{"compound": "Si2(CN2)N2", "space_group": "Aea2, #41", "system": "Ti interstitial", "method": "r2SCAN with HSE06 band edges", "transition level above valence band (0/-1) [eV]": 3.74, "transition level below conduction band (0/-1) [eV]": 2.03, "transition level above valence band (-1/-2) [eV]": 4.27, "transition level below conduction band (-1/-2) [eV]": 1.50}
{"compound": "Tl(0001)/PbF2(110) interface", "method": "r2SCAN+rVV10", "remark": "this method failed a lab check: a work of adhesion's change between two substrates", "work of separation [J/m²]": 0.36, "work of adhesion (at most twice the metal's surface energy) [J/m²]": 0.36, "contact angle [degrees]": 103}
{"compound": "Cu2HgGeSe3S", "space_group": "Cm, #8", "system": "hole transport", "method": "r2SCAN + spin-orbit coupling", "remark": "The undoped crystal's own electrons and holes change the coefficient by 10 μV/K or more up to 10¹⁹ per cm³ at 300 K, up to 10²⁰ at 600 K and up to 10²⁰ at 900 K, and the second set's often at heavier doping and lower temperature too. Those values, of which some even have their sign reversed, hang on the gap, and on giving electrons and holes the same relaxation time. r2SCAN usually makes a gap too narrow. HSE06 gives these bands a gap of 0.58 eV", "Seebeck coefficient at 900 K (doping 1e+18 per cm³) [μV/K]": -70, "Seebeck coefficient at 900 K (doping 1e+19 per cm³) [μV/K]": -35, "Seebeck coefficient at 900 K (doping 1e+20 per cm³) [μV/K]": 204, "Seebeck coefficient at 900 K (doping 1e+21 per cm³) [μV/K]": 159}
{"compound": "Y3Se", "space_group": "R-3m, #166", "method": "r2SCAN+rVV10", "electrons per atom (filled shells, Y 4d)": 2.0, "band centre from the Fermi level (filled shells, Y 4d) [eV]": -1.56, "electrons per atom (filled shells, Se 4p)": 4.6, "band centre from the Fermi level (filled shells, Se 4p) [eV]": -4.72}
{"compound": "triiron silicide (Fe3Si)", "space_group": "Immm, #71", "observed": "Fe3Si (Fm-3m): volume 11.34 Å³/atom (diffraction)", "method": "DFT (r2SCAN)", "volume [Å³ per atom]": 11.5}
{"compound": "SrCaSi(001) (Pnma)/Y2SiO5(11-1) (C2/c) heterointerface", "method": "r2SCAN+rVV10 with HSE06 band edges", "valence offset (film less substrate) [eV]": 5.03, "conduction offset (film less substrate) [eV]": -0.69}
{"compound": "KMgBO3", "space_group": "P213", "method": "phonons at Γ and the response to a field (r2SCAN)", "static permittivity, as AMSET was given it": 5.9, "polar phonon's effective energy [meV]": 49}
{"compound": "Na2NpPuCl8", "space_group": "P2/m", "method": "r2SCAN+rVV10", "magnetisation [T]": 0.31}
{"compound": "ScHf5Zr2", "space_group": "Fmm2", "method": "DFT (r2SCAN)", "remark": "metallic, and in good metals electrons carry most of the heat", "bulk over shear modulus": 1.74, "longitudinal sound speed [km/s]": 4.14, "transverse sound speed [km/s]": 2.36, "mean sound speed [km/s]": 2.62, "Debye temperature [K]": 276, "minimum lattice thermal conductivity [W/(m K)]": 0.61}
{"compound": "ZnFeSn2O6", "space_group": "P1, #1", "method": "r2SCAN+U", "nearest neighbours (Zn–O) [Å]": 2.01, "nearest neighbours (Fe–O) [Å]": 2.02, "nearest neighbours (Sn–O) [Å]": 2.02}
{"compound": "Sc4ZnC2Sb", "space_group": "P-6m2, #187", "method": "DFT (r2SCAN)", "mean Bader charge (Sc) [e]": 1.63, "mean Bader charge (Zn) [e]": -1.02, "mean Bader charge (C) [e]": -2.25, "mean Bader charge (Sb) [e]": -1.02}
{"compound": "scandium sesquitelluride (Sc2Te3)", "space_group": "P21/m, #11", "method": "HSE06 + spin-orbit coupling", "undoped Seebeck coefficient (third, 300 K) [μV/K]": 680, "undoped Seebeck coefficient (third, 600 K) [μV/K]": 467, "undoped Seebeck coefficient (third, 900 K) [μV/K]": 368}